Simulation summary

At the HSE06 level, CuLaSrTe₂S in Cmcm shows an electronic permittivity of 7.39, a refractive index of 2.72, a birefringence of 0.045, a reflectance below the gap of 0.214 and an electronic polarisability of 27.2 Å³ per formula unit.

According to r2SCAN with HSE06 band edges, Al on Zn's site in MgHgZn2S4 in I-42m (in the growth that favours it most) has a formation energy with Fermi level at valence band top (charge +1) of -1.43 eV, a formation energy with Fermi level at valence band top (charge 0) of 1.22 eV and a formation energy with Fermi level at valence band top (charge -1) of 4.42 eV.

According to r2SCAN, the Mo-Pt compound MoPt₃ in Pmmm has a lowest optical phonon at the zone centre (negative if imaginary) of 87.15 cm⁻¹.

At the r2SCAN level, AgTaF₆ (silver hexafluorotantalate) in P3̄1c shows a nearest neighbours (Ta–F) of 1.91 Å and a nearest neighbours (Ag–F) of 2.45 Å.

At the r2SCAN level, stannite-type CdCu₂GeTe₄ (-1.6% [001] uniaxial strain) shows a mean transverse strain of 0.602 %.

At the r2SCAN level, ZrSn(BO3)2 in R-3 shows an energy of formation of -2.62 eV per atom.

At the r2SCAN+U+rVV10 level, CsMgVBr6 in C2 shows a net moment of 0.22 μB per atom.

According to TPSS, ZnMg₂SSe₂ in Cmc2₁ has a calculated band gap of 2.73 eV.

According to r2SCAN+rVV10 with HSE06 band edges, a ZrSe₂/WS₂ van der Waals heterostructure (remark: this method failed a lab check: barrier for holes) has a hole barrier from the lower sheet into the upper of 0.117 eV.

According to r2SCAN+rVV10, CH₄EuNaO₇P₂ in P2₁/c has a nearest neighbours (H–O) of 0.97 Å, a nearest neighbours (H–C) of 1.09 Å, a nearest neighbours (P–O) of 1.51 Å, a nearest neighbours (Eu–O) of 2.29 Å and a nearest neighbours (Na–O) of 2.33 Å.

According to vdW-DF-cx, lacunar spinel V₄AlS₈ in F4̄3m has a volume of 16.7 Å³ per atom.

According to HSE06, SrCu2GeSe4 in Ama2 has a calculated band gap of 1.71 eV.

At the MACE-MPA-0 (machine-learned potential) level, Al₄BN₄As in R3m shows an elastic constant C44 of 3.19 GPa and a Poisson's ratio (Hill average) of 0.395.

At the r2SCAN level, barium silver gallium germanide (Ba₂AgGa₄Ge₃) in P4̄m2 shows a states at the Fermi level per eV per atom of its element (Ba 5d) of 0.39, a states at the Fermi level per eV per atom of its element (Ag 4d) of 0.061, a states at the Fermi level per eV per atom of its element (Ga 4s) of 0.11, a states at the Fermi level per eV per atom of its element (Ga 4p) of 0.30, a states at the Fermi level per eV per atom of its element (Ge 4s) of 0.073 and a states at the Fermi level per eV per atom of its element (Ge 4p) of 0.24.

At the r2SCAN level, Eu3In2P4 in Pnnm shows a lattice constant a of 6.613 Å and a lattice constant b of 15.980 Å. In the lab, it shows a = 6.699, b = 16.097, c = 4.271 Å (90 K, diffraction, on the paper's own axes).

According to r2SCAN, yttrium iridium silicide (YIr₃Si₂) in Imma has a states at Fermi level with spin-orbit coupling of 0.24 per eV per atom and a cohesive energy with spin-orbit coupling of 6.44 eV/atom.